Task: estimate the DFT (r2SCAN) result for RbWO3 [Pm-3m, no. 221] (remark: the magnetic order is undecided).
Answer: maximum local magnetic moment 0.05 μ_B, μ_0M_s 0.02 T, absolute DOS spin polarization at EF 2 % and E(lowest non-FM order) − E(FM) 1 meV per magnetic atom

Task: estimate the DFT (r2SCAN) result for Y2Ti2Si3 [Pnma, no. 62].
Answer: maximum local magnetic moment 1.12 μ_B, μ_0M_s 0.00 T, absolute DOS spin polarization at EF 0.00 % and E(lowest non-FM order) − E(FM) -29 meV per magnetic atom

Task: estimate the r²SCAN+rVV10 result for ZnCoS2 [I-42d, no. 122].
Answer: maximum local magnetic moment 2.24 μ_B, μ_0M_s 0.00 T and E(lowest non-FM order) − E(FM) -120 meV per magnetic atom

Q: What does DFT (r2SCAN) give for BaY2MnHPO2F2 [P63mc, no. 186]?
A: The maximum local magnetic moment is 3.31 μ_B, the μ_0M_s is 0.00 T and the E(lowest non-FM order) − E(FM) is -225.6 meV per magnetic atom.

Q: What does DFT (r2SCAN) give for MnRuGa2 [Fm-3m, no. 225]?
A: The maximum local magnetic moment is 3.55 μ_B, the μ_0M_s is 0.73 T, the absolute DOS spin polarization at EF is 20 % and the E(lowest non-FM order) − E(FM) is 19 meV per magnetic atom.

Task: estimate the r²SCAN+rVV10 result for Y4Sb3 [I-43d, no. 220].
Answer: maximum local magnetic moment 0.30 μ_B, μ_0M_s 0.16 T, absolute DOS spin polarization at EF 27 % and E(lowest non-FM order) − E(FM) 12 meV per magnetic atom

Q: What does r²SCAN+U give for Cr2TiV2O10 [P21/c, no. 14]?
A: The maximum local magnetic moment is 2.41 μ_B, the μ_0M_s is 0.21 T and the E(lowest non-FM order) − E(FM) is -4 meV per magnetic atom.

Task: estimate the r²SCAN0 result for Hf7WO16 [Fm-3m, no. 225].
Answer: maximum local magnetic moment 1.11 μ_B, μ_0M_s 0.00 T and E(lowest non-FM order) − E(FM) -2 meV per magnetic atom

Task: estimate the DFT (r2SCAN) result for RbTiCdAs2 [I-4m2, no. 119] (remark: the magnetic order is undecided).
Answer: maximum local magnetic moment 0.90 μ_B, μ_0M_s 0.09 T, absolute DOS spin polarization at EF 99 % and E(lowest non-FM order) − E(FM) 1 meV per magnetic atom

Q: What does DFT (r2SCAN) give for CuWMoO7 [C2, no. 5]?
A: The maximum local magnetic moment is 0.62 μ_B, the μ_0M_s is 0.00 T and the E(lowest non-FM order) − E(FM) is -24 meV per magnetic atom.

Q: What does DFT (r2SCAN) give for Sr3Ni7N4 [Immm]?
A: The maximum local magnetic moment is 0.53 μ_B, the μ_0M_s is 0.00 T, the absolute DOS spin polarization at EF is 0.00 % and the E(lowest non-FM order) − E(FM) is -9 meV per magnetic atom.

Q: What does r²SCAN+U give for Ni3MnO6 [R3, no. 146]?
A: The maximum local magnetic moment is 2.54 μ_B, the μ_0M_s is 0.13 T and the E(lowest non-FM order) − E(FM) is -28 meV per magnetic atom.

Q: What does r²SCAN+U give for BaMgVF6 [P312, no. 149] (remark: the magnetic order is undecided)?
A: The maximum local magnetic moment is 2.28 μ_B, the μ_0M_s is 0.25 T and the E(lowest non-FM order) − E(FM) is 0.0 meV per magnetic atom.

Q: What does DFT (r2SCAN) give for Sc9B [P-3m1] (remark: the magnetic order is undecided)?
A: The maximum local magnetic moment is 0.56 μ_B, the μ_0M_s is 0.28 T, the absolute DOS spin polarization at EF is 13 % and the E(lowest non-FM order) − E(FM) is 1 meV per magnetic atom.

Task: estimate the r²SCAN+rVV10 result for Pr6CoBr10 [P-1, no. 2] (remark: 4f moments left out).
Answer: maximum local magnetic moment 0.67 μ_B, μ_0M_s 0.00 T and E(lowest non-FM order) − E(FM) -2 meV per magnetic atom

Q: What does r²SCAN+rVV10 give for Co2RuSb4 [P21/c, no. 14]?
A: The maximum local magnetic moment is 0.99 μ_B, the μ_0M_s is 0.00 T and the absolute DOS spin polarization at EF is 0.00 %.

Q: What does r²SCAN+U give for SrCoRuO5 [P21/c]?
A: The maximum local magnetic moment is 1.78 μ_B, the μ_0M_s is 0.00 T and the E(lowest non-FM order) − E(FM) is -42 meV per magnetic atom.

Q: What does DFT (r2SCAN) give for K3Sr3Zn [Imm2, no. 44]?
A: The maximum local magnetic moment is 0.15 μ_B, the μ_0M_s is 0.00 T and the absolute DOS spin polarization at EF is 0.00 %.

Q: What does DFT (r2SCAN) give for CuIr2O6 [P321]?
A: The maximum local magnetic moment is 0.81 μ_B, the μ_0M_s is 0.30 T, the absolute DOS spin polarization at EF is 31 % and the E(lowest non-FM order) − E(FM) is -22 meV per magnetic atom.

Task: estimate the DFT (r2SCAN) result for Ta4Co3Au2 [I4/mcm, no. 140] (remark: the magnetic order is undecided).
Answer: maximum local magnetic moment 0.96 μ_B, μ_0M_s 0.00 T and absolute DOS spin polarization at EF 0.00 %

Task: estimate the DFT (r2SCAN) result for Y2RuO6 [P-3m1, no. 164] (remark: the magnetic order is undecided).
Answer: maximum local magnetic moment 1.09 μ_B, μ_0M_s 0.22 T and absolute DOS spin polarization at EF 100 %

Q: What does DFT (r2SCAN) give for NaCrTe2 [P-3m1, no. 164] (remark: the magnetic order is undecided)?
A: The maximum local magnetic moment is 3.22 μ_B, the μ_0M_s is 0.00 T and the E(lowest non-FM order) − E(FM) is -1 meV per magnetic atom.
When it is measured, the saturation moment per atom is 0.65 μB (single crystal, in a saturating field, 2 K, SQUID magnetometry).

Task: estimate the r²SCAN+U result for CuNi3O4 [I4/mmm, no. 139].
Answer: maximum local magnetic moment 1.66 μ_B, μ_0M_s 0.00 T and absolute DOS spin polarization at EF 0.00 %

Task: estimate the r²SCAN+rVV10 result for MnAlCl6 [P1, no. 1].
Answer: maximum local magnetic moment 3.62 μ_B, μ_0M_s 0.00 T and E(lowest non-FM order) − E(FM) -1 meV per magnetic atom